DFT results

With r2SCAN meta-GGA, we obtain for a randomly mixed alloy of Cr2Ga0.25Al0.75C [P63/mmc] a mean absolute spin magnetic moment within Cr atomic spheres of 1.35 Bohr magnetons and a mean absolute spin magnetic moment within C atomic spheres of 0.10 Bohr magnetons. With HSE06+SOC, we obtain for BeSnAsP [I212121] a σaa/τ at zero doping and T = 900 K of 0.0021 ×10¹⁸ per Ω m s, a σbb/τ at zero doping and T = 900 K of 0.0021 ×10¹⁸ per Ω m s and an intrinsic σ/τ along c at 900 K of 0.00099 ×10¹⁸ per Ω m s. Calculations on Al16Pd7Sc6 [Fm-3m] with r²SCAN+rVV10 yield a bulk modulus B0 of 125 GPa. Calculations on Ac2ErHoO6 [P21/c] with r²SCAN shifted to the HSE06 gap yield a long-wavelength refractive index of 1.99, an electronic dielectric constant of 3.95, a RI at 589 nm of 2.02, a long-wavelength refractive-index anisotropy of 0.030, a 589 nm birefringence of 0.032 and an Abbe value of 44. Calculations on Sr2SnS4 [Cmmm] with r²SCAN+rVV10 yield a c-axis hole effective mass of 0.38 m0, a hole mass along the a-axis of 1.2 m0 and a mh* along b of 2.9 m0. With r2SCAN meta-GGA, we obtain for HfN2Ti [P4/mmm] a formation enthalpy of -1.89 eV/atom. Calculations on AgCl8Hg2Rb2 [C2/m] with r²SCAN+rVV10 yield a magnitude of ms(Ag) with SOC of 0.34 Bohr magnetons. Calculations on BaCu2Zn3 [Cmcm] with r2SCAN meta-GGA yield a ρλ product along the least favorable axis of 19.0 ×10⁻¹⁶ Ω m². With r2SCAN meta-GGA, we obtain for the (0001) surface of BiB2O4F [P32] (ending in O over 2 O and, on the other side, ending in F over O) a mean specific surface energy of 0.82 J/m², an energy of occupied surface states above the valence band maximum of 0.24 eV, a depth of empty surface states below the conduction band minimum of 1.11 eV and a mean direction-averaged surface stress (tensile positive) of 0.3 N/m. Calculations on Co2CuGa3 [P4/mmm] with r2SCAN meta-GGA yield a slope of ln(magnetic moment) vs. ln(volume) of 1.93 and a bulk modulus under hydrostatic loading of 160 GPa. Calculations on electron carriers in CuHfSe3Tl [Cmcm] with HSE06+SOC yield a thermoelectric power (TEP) at 300 K with doping of 1e+18 per cubic centimetre of -607 μV K⁻¹, a thermoelectric power (TEP) at 300 K with doping of 1e+19 per cubic centimetre of -412 μV K⁻¹, a thermoelectric power (TEP) at 300 K with doping of 1e+20 per cubic centimetre of -237 μV K⁻¹ and a thermoelectric power (TEP) at 300 K with doping of 1e+21 per cubic centimetre of -71 μV K⁻¹. Calculations on O on N's site next to a vacancy of Al in wurtzite AlN [P63mc] with r2SCAN meta-GGA yield a (+/0) level relative to the valence band maximum of 0.51 eV, a (0/-) level relative to the valence band maximum of 1.49 eV and a (-/2-) level relative to the valence band maximum of 1.94 eV. With r2SCAN meta-GGA, we obtain for CuNaO4P [P21/c] a dE_g/dP of -17.3 meV/GPa, a calculated derivative of the band gap with respect to ln V of 1.43 eV, a calculated rate of change of the minimum vertical gap with the natural logarithm of volume of 1.42 eV, a slope of ln(magnetic moment) vs. ln(volume) of 0.06 and a bulk modulus under hydrostatic loading of 82.7 GPa. Calculations on Pd5As [C2/m] with r2SCAN meta-GGA yield an average volume per atom of 15.1 Å³/atom. In the lab, Pd5As (C2) shows a volume of 14.81 Å³/atom (diffraction). Calculations on AgRu3Ti4 [Pmmm] with PET-OMat-S (machine-learned potential) (remark: without LO-TO splitting) yield a highest optical phonon frequency at Γ of 299 cm⁻¹. With PBEsol+DMFT, we obtain for MgPt4Ti3 [R-3m] (constrained to the MgTi3Co4 lattice) a long-time d-shell moment in the paramagnet (maximum over sites) of 0.178 Bohr magnetons, a largest unscreened (instantaneous) d-shell local moment of 1.634 Bohr magnetons and a mass enhancement m*/m of 1.119. With r2SCAN meta-GGA, we obtain for C2CaO6Pb [P21/c] a calculated smallest direct band-gap energy Eg,dir of 5.12 eV. With vdW-DF3-opt2, we obtain for a phosphorus atom occupying a tellurium lattice site in FeHf6Te2 [P31m] (on 1 of 6 sublattice sites) a density of states within about 0.4 eV of the Fermi energy of 0.713 states/eV per atom. Calculations on AgCu2Zn [P4/mmm] with HSE03 yield a density of states within about 0.2 eV of the Fermi energy of 0.255 states/eV per atom. Calculations on HfSiY2 [P4/nmm] with r2SCAN meta-GGA yield a calculated density of 6.22 g/cm3, a decomposition energy ΔEd (compound minus competing phases) of 84 meV atom⁻¹, an E_coh of 5.29 eV/atom and a DOS at the Fermi level of 0.78 per eV per atom. Calculations on a (001) slab of GeSe4Sn3 [Pmc21] (against: TiO2) with r²SCAN+rVV10 (remark: from the mean of two unlike faces) yield a surface semilocal IP of 4.69 eV and a semilocal electron affinity χ = E_vac − EC of 3.79 eV. With r²SCAN+SOC, we obtain for holes in antiperovskite OPbSr3 (remark: The undoped crystal's own electrons and holes change the coefficient by 10 μV/K or more up to 10¹⁹ per cm³ at 300 K, up to 10¹⁹ at 600 K and up to 10²⁰ at 900 K, and the second set's often at heavier doping and lower temperature too. Those values hang on the gap, and on giving electrons and holes the same relaxation time. r2SCAN usually makes a gap too narrow. HSE06 gives these bands a gap of 0.02 eV) a thermoelectric power (TEP) at 600 K with doping of 1e+18 per cubic centimetre of 36 μV K⁻¹, a thermoelectric power (TEP) at 600 K with doping of 1e+19 per cubic centimetre of 86 μV K⁻¹ and a thermoelectric power (TEP) at 600 K with doping of 1e+20 per cubic centimetre of 81 μV K⁻¹. With r2SCAN meta-GGA, we obtain for Cu2RhZr [I4/mmm] a TCR at 300 K of 0.36 % per K, a volume resistivity at 77 K of 2.0 micro-ohm cm, a resistivity of a 8 nm nanowire along the most favorable of the three axes at 300 K of 21 micro-ohm cm, a current-weighted carrier mean free path ℓ (300 K) of 15 nm, a Drude lifetime τD at T = 300 K of 18 fs and a κel at 300 K from the Wiedemann–Franz relation of 59 W/mK. Calculations on a-Sn0.72Al0.28O1.86 with r²SCAN+rVV10 (remark: a learned potential made the glass; this method failed its lab check; its conductivities tend to be low) yield an AF thermal conductivity at 600 K of 0.990 W/mK.